{"formula": "Li4Ni2CoAlO8", "sg": "P-1", "xc": "r²SCAN", "site magnetic moment (max.) [μB]": 1.80, "saturation magnetization [T]": 0.00, "energy gain of the FM state over the most stable alternative spin configuration [meV per magnetic atom]": -51.8}
{"formula": "Ba2PdH4", "sg": "P21/m", "xc": "r²SCAN", "mean atomic volume [Å^3/atom]": 17.8}
{"formula": "ordered BaHf0.5Zr0.5O3", "sg": "Fm-3m", "case": "V_Hf (q = 0), 40-atom cell, chemical potentials of the pure elements", "xc": "PET-OMat-S (machine-learned potential)", "defect formation enthalpy ΔH_f [eV]": 16.09}
{"formula": "Nb4SnB4S", "sg": "P-6m2", "xc": "GGA-PBE", "magnetic moment [μ_B/atom]": 0.00}
{"formula": "AlB2-type MgB2", "sg": "P6/mmm", "case": "-2.4% biaxial strain in the (11-20) plane, other dimensions held", "xc": "r²SCAN", "theoretical electronic band gap [eV]": 0.00, "lab value": "unstrained MgB2 (P6/mmm): band gap = 0 eV (a metal, no gap)"}
{"formula": "RbKCdSiS4", "sg": "I-4", "case": "wavelength: 1064", "xc": "at 1064 nm, r2SCAN carried to HSE06's gap by Miller's rule", "d_eff (1064 nm, best phase-matching direction) [pm/V]": 8.62, "phase-matched figure of merit d_eff²/n³ at 1064 nm [pm²/V²]": 9.438, "powder SHG coefficient at 1064 nm [pm/V]": 7.66, "largest second-harmonic d coefficient for all-parallel polarisations at a fundamental wavelength of 1064 nm [pm/V]": 10.47}
{"formula": "YScGe2", "sg": "Pmmn", "xc": "r²SCAN", "mean atomic volume [Å^3/atom]": 20.9}
{"formula": "H4BN", "sg": "Amm2", "xc": "HSE", "theoretical smallest direct gap [eV]": 6.39}
{"formula": "rock-salt strontium selenide", "case": "+0.75% [001] uniaxial strain", "xc": "GGA-PBE", "orientationally averaged effective hole mass (harmonic average) [mₑ]": 0.423, "E_strained − E_unstrained [meV atom⁻¹]": 0.495, "uniaxial stress (+ tensile, − compressive) [GPa]": 0.658}
{"formula": "MnFeO(BO3)", "sg": "Pnma", "xc": "r2SCAN+U", "magnetic moment [μ_B/atom]": 0.00}
{"formula": "aluminum monosulfide (AlS)", "sg": "R3m", "xc": "r2SCAN+rVV10", "mean atomic volume [Å^3/atom]": 21.8}
{"formula": "BaPbSe2", "sg": "P4/mmm", "xc": "HSE06@PBE", "theoretical electronic band gap [eV]": 1.47}
{"formula": "Li2PdF", "sg": "R-3m", "xc": "r²SCAN", "density ρ [g/cm^3]": 5.30, "energy above the convex hull of competing phases [meV atom⁻¹]": 56, "cohesion energy [eV atom⁻¹]": 3.77, "total density of states (TDOS) at E_F [per eV per atom]": 0.13}
{"formula": "KAl2PS6", "sg": "I422", "xc": "r²SCAN", "density ρ [g/cm^3]": 1.91, "cohesion energy [eV atom⁻¹]": 3.95}
{"formula": "ThZnPN", "sg": "P4/nmm", "xc": "r²SCAN", "density ρ [g/cm^3]": 7.88, "energy above the convex hull of competing phases [meV atom⁻¹]": 31, "cohesion energy [eV atom⁻¹]": 5.22}
{"formula": "NaCa9", "sg": "P4/mmm", "xc": "r²SCAN", "density ρ [g/cm^3]": 1.50, "energy above the convex hull of competing phases [meV atom⁻¹]": 15, "cohesion energy [eV atom⁻¹]": 1.97, "total density of states (TDOS) at E_F [per eV per atom]": 1.18}
{"formula": "tellurite (tellurium dioxide)", "xc": "an optimally tuned hybrid with spin-orbit coupling", "theoretical electronic band gap [eV]": 3.87, "lab value": "optical gap = 3.7 eV (optical absorption)"}
{"formula": "antifluorite dipotassium oxide", "xc": "GGA-PBE", "formation enthalpy [eV atom⁻¹]": -1.01, "lab value": "formation enthalpy = -361.5 kJ/mol (298 K)"}
{"formula": "ZnMoF6", "sg": "R-3", "xc": "r2SCAN+U", "formation enthalpy [eV atom⁻¹]": -2.69}
{"formula": "lithium strontium orthosilicate (Li2SrSiO4)", "sg": "I-42m", "xc": "r²SCAN", "shear modulus G [GPa]": 56, "Young's modulus of elasticity [GPa]": 142}
{"formula": "SrGa4As4", "sg": "P-3m1", "xc": "r²SCAN", "magnetic moment [μ_B/atom]": 0.00}
{"formula": "Li2Pt2B", "sg": "P4/mbm", "xc": "GGA-PBEsol", "theoretical electronic band gap [eV]": 0.00}
{"formula": "NaCu3Te2", "sg": "R-3m", "xc": "r²SCAN", "formation enthalpy [eV atom⁻¹]": -0.29}
{"formula": "CaPt(CN)2", "sg": "Amm2", "xc": "r²SCAN", "density ρ [g/cm^3]": 4.42, "energy above the convex hull of competing phases [meV atom⁻¹]": 238, "cohesion energy [eV atom⁻¹]": 5.87}